Computed values

Formula  Space group  Case  Functional  Remark  Theoretical VBM–CBM gap [eV]  measured
Ti$_3$Y$_2$O$_9$  Pnma, orthorhombic  -  HSE  -  3.88  -
PtAg3  -  (010) film, about 8 Å thick ({110} on the underlying cubic axes)  BEEF-vdW  -  0.00  -
pyrite-type GeO$_2$  -  -  HSE  -  3.18  GeO2 (rutile, P42/mnm): band gap 4.68 eV (10 K, optical absorption)
Ga$_3$BP$_4$  Pmm2, orthorhombic  -  WC  -  0.81  -
Zn$_2$AlO$_6$As  P2$_1$/m, monoclinic  -  r²SCAN+rVV10  -  2.59  -
C$_6$H$_{10}$N$_4$O  P$\bar{1}$, triclinic  pressure: 0.5 GPa  r²SCAN+D3(BJ)  -  4.24  -
LaOTeS$_2$  P4/nmm, tetragonal  -  HSE  -  0.00  -
AgErSe$_2$  P2$_1$2$_1$2$_1$, orthorhombic  -  HSE  4f levels left out  2.03  -